DFT-PBEsol gives the (001) face of Pd-Au compound Pd<sub>2</sub>Au (space group C2/c, No. 15) (9.2-Å-thick slab) a density of electronic states g(E) within roughly 0.2 eV on either side of the Fermi level of 1.755 states/eV per atom. PBEsol+SOC gives the Ta-Mn-Fe compound Ta<sub>5</sub>Mn<sub>4</sub>Fe (space group P4/mmm, No. 123) a density of electronic states g(E) within roughly 0.2 eV on either side of the Fermi level of 0.438 states/eV per atom, a highest spin moment of any atom of 0.886 Bohr magnetons and a largest magnitude of the atomic orbital moment μ<sub>L</sub> of 0.036 Bohr magnetons. DFT-PBEsol predicts that the Co-Fe-Ni compound CoFe<sub>3</sub>Ni<sub>4</sub> (space group P4/mmm, No. 123) (+1.5% shear, axes [100] and [001]) has a density of electronic states g(E) within roughly 0.2 eV on either side of the Fermi level of 0.758 states/eV per atom, a spin polarization near the Fermi level of -45.19 %, a highest spin moment of any atom of 2.508 Bohr magnetons, a strain energy E<sub>s</sub> of 1.119 meV/atom and a shear stress of 2.230 GPa. DFT (r2SCAN) predicts that the W-Pd compound WPd<sub>7</sub> (space group I4/mmm, No. 139) (pressure: 4.5 GPa) has a density of electronic states g(E) within roughly 0.2 eV on either side of the Fermi level of 0.681 states/eV per atom. vdW-DF2 predicts that Ti2GaC (space group R3m) has a density of electronic states g(E) within roughly 0.2 eV on either side of the Fermi level of 0.376 states/eV per atom and an average v<sub>F</sub> of 3.954 10⁵ m/s. hybrid DFT (HSE06) gives the Rh-Ni compound Rh<sub>3</sub>Ni (space group I4/mmm, No. 139) a density of electronic states g(E) within roughly 0.2 eV on either side of the Fermi level of 0.670 states/eV per atom, a spin polarization near the Fermi level of -27.37 % and a highest spin moment of any atom of 1.195 Bohr magnetons. MS0 gives USb (space group P63/mmc) (started as wurtzite) a density of electronic states g(E) within roughly 0.2 eV on either side of the Fermi level of 0.806 states/eV per atom, an average v<sub>F</sub> of 1.511 10⁵ m/s, a spin polarization near the Fermi level of 78.98 %, a highest spin moment of any atom of 2.701 Bohr magnetons and a ΔE relative to the B1 phase of 362.6 meV/atom. In the lab, USb (Fm-3m) shows an ordered moment of 2.85 μB (for U). mBEEF gives the titanium molybdenum tungsten carbide Ti<sub>4</sub>MoWC<sub>4</sub> (space group Pm, No. 6) ((001) plane strained biaxially by +0.75%) a density of electronic states g(E) within roughly 0.2 eV on either side of the Fermi level of 0.305 states/eV per atom. DFT (r2SCAN) predicts that the indium telluride In<sub>2</sub>Te (space group Cm, No. 8) (remark: doubtful) has a density of electronic states g(E) within roughly 0.2 eV on either side of the Fermi level of 0.207 states/eV per atom. HSE03 gives the Eu-Pd-Cu-Zn compound Eu<sub>4</sub>PdCuZn<sub>2</sub> (space group P-6m2, No. 187) (remark: doubtful) a density of electronic states g(E) within roughly 0.2 eV on either side of the Fermi level of 0.666 states/eV per atom. HSEsol predicts that Ta<sub>6</sub>GeSi<sub>2</sub> (space group P-62m, No. 189) has a density of electronic states g(E) within roughly 0.2 eV on either side of the Fermi level of 0.685 states/eV per atom. rMS-RPBEl gives L12 TaIr<sub>3</sub> (pressure: 4 GPa) a density of electronic states g(E) within roughly 0.2 eV on either side of the Fermi level of 0.335 states/eV per atom and an average v<sub>F</sub> of 6.418 10⁵ m/s. DFT (r2SCAN) gives the Nb-Cr compound Nb<sub>7</sub>Cr (space group I4/mmm, No. 139) a density of electronic states g(E) within roughly 0.2 eV on either side of the Fermi level of 1.299 states/eV per atom. DFT (r2SCAN) gives the Fe-Co compound FeCo<sub>5</sub> (space group P-3m1, No. 164) a density of electronic states g(E) within roughly 0.2 eV on either side of the Fermi level of 0.821 states/eV per atom, a spin polarization near the Fermi level of -66.98 % and a highest spin moment of any atom of 2.880 Bohr magnetons. r²SCAN+rVV10 predicts that the zirconium iridium palladium silicide Zr<sub>2</sub>IrPd<sub>3</sub>Si<sub>4</sub> (space group P-4m2, No. 115) (cell parameters taken from Zr<sub>2</sub>IrNi<sub>3</sub>Si<sub>4</sub>) has a density of electronic states g(E) within roughly 0.2 eV on either side of the Fermi level of 0.312 states/eV per atom. vdW-DF predicts that Pb3SiC6 (space group R3m) has a density of electronic states g(E) within roughly 0.2 eV on either side of the Fermi level of 0.283 states/eV per atom. DFT-PBEsol gives the (11-20) face of yttrium hafnium nitride YHfN<sub>2</sub> (space group R-3m, No. 166) (4.9-Å-thick slab) a density of electronic states g(E) within roughly 0.2 eV on either side of the Fermi level of 0.540 states/eV per atom. DFT-PBEsol predicts that Au5Pt (space group P-62m) has a density of electronic states g(E) within roughly 0.2 eV on either side of the Fermi level of 0.333 states/eV per atom. DFT (r2SCAN) gives Sc2HfIr2 (space group P-3m1) (+2.25% uniaxial strain along [11-20]) a density of electronic states g(E) within roughly 0.2 eV on either side of the Fermi level of 0.567 states/eV per atom, a strain energy E<sub>s</sub> of 4.377 meV/atom and a longitudinal stress in uniaxial tension (+) or compression (−) of 3.104 GPa. DFT-PBEsol gives the platinum cobalt oxide PtCoO<sub>2</sub> (space group R-3m, No. 166) (uniaxially strained by -1% along [1-100]) a density of electronic states g(E) within roughly 0.2 eV on either side of the Fermi level of 0.182 states/eV per atom, an average v<sub>F</sub> of 6.122 10⁵ m/s, a strain energy E<sub>s</sub> of 0.886 meV/atom and a longitudinal stress in uniaxial tension (+) or compression (−) of -2.867 GPa. optPBE-vdW gives the titanium tungsten niobium carbide TiW<sub>2</sub>NbC<sub>4</sub> (space group Pmm2, No. 25) a density of electronic states g(E) within roughly 0.2 eV on either side of the Fermi level of 0.402 states/eV per atom. hybrid DFT (HSE06) predicts that the zirconium vanadium nitride Zr<sub>3</sub>VN<sub>2</sub> (space group Amm2, No. 38) has a density of electronic states g(E) within roughly 0.2 eV on either side of the Fermi level of 0.384 states/eV per atom. hybrid DFT (HSE06) predicts that MnSeTe (space group P3m1) has a density of electronic states g(E) within roughly 0.2 eV on either side of the Fermi level of 0.310 states/eV per atom, a spin polarization near the Fermi level of 68.10 % and a highest spin moment of any atom of 3.984 Bohr magnetons. DFT (r2SCAN) gives the hafnium vanadium molybdenum nitride HfVMo<sub>2</sub>N<sub>4</sub> (space group P3m1, No. 156) ((0001) plane strained biaxially by +0.5%) (remark: doubtful: the average over energy may be far from the value at the Fermi level itself, and can even change the other way) a density of electronic states g(E) within roughly 0.2 eV on either side of the Fermi level of 0.450 states/eV per atom. DFT (LDA) predicts that MnV4W (space group F-43m) has a density of electronic states g(E) within roughly 0.2 eV on either side of the Fermi level of 0.957 states/eV per atom, a spin polarization near the Fermi level of 57.44 % and a highest spin moment of any atom of 2.273 Bohr magnetons. DFT-PBEsol gives the Y-Pd-Cu compound YPdCu<sub>4</sub> (space group R3m, No. 160) (remark: doubtful: the average over energy may be far from the value at the Fermi level itself, and can even change the other way) a density of electronic states g(E) within roughly 0.2 eV on either side of the Fermi level of 0.534 states/eV per atom. hybrid DFT (HSE06) predicts that the lanthanum palladium silicide LaPdSi (space group I4<sub>1</sub>md, No. 109) (uniaxially strained by +0.75% along [110]) has a density of electronic states g(E) within roughly 0.2 eV on either side of the Fermi level of 0.452 states/eV per atom, a strain energy E<sub>s</sub> of 0.385 meV/atom and a longitudinal stress in uniaxial tension (+) or compression (−) of 0.682 GPa. DFT-PBEsol gives Sc2Zn5Cd (space group Amm2) a density of electronic states g(E) within roughly 0.2 eV on either side of the Fermi level of 0.477 states/eV per atom. AM05 gives the Mo-Cu compound Mo<sub>3</sub>Cu (space group P2/m, No. 10) a density of electronic states g(E) within roughly 0.2 eV on either side of the Fermi level of 0.768 states/eV per atom and an average v<sub>F</sub> of 4.080 10⁵ m/s. DFT-PBEsol predicts that Fe8Si (space group I4/mmm) (remark: doubtful) has a density of electronic states g(E) within roughly 0.2 eV on either side of the Fermi level of 1.331 states/eV per atom, a spin polarization near the Fermi level of 4.78 %, a modulus of rigidity (Hill average) of 149.7 GPa, an E<sub>VRH</sub> of 356.4 GPa, a c<sub>11</sub> of 407.5 GPa and a c<sub>12</sub> of 58.59 GPa. WC+SOC gives the calcium ruthenium copper silicide CaRuCuSi<sub>2</sub> (space group I-4m2, No. 119) ((001) plane strained biaxially by -1.5%) a density of electronic states g(E) within roughly 0.2 eV on either side of the Fermi level of 0.545 states/eV per atom. DFT (r2SCAN) predicts that the (11-20) face of Al<sub>2</sub>PAs (space group R-3m, No. 166) (5.4-Å-thick slab) has a density of electronic states g(E) within roughly 0.2 eV on either side of the Fermi level of 0.263 states/eV per atom.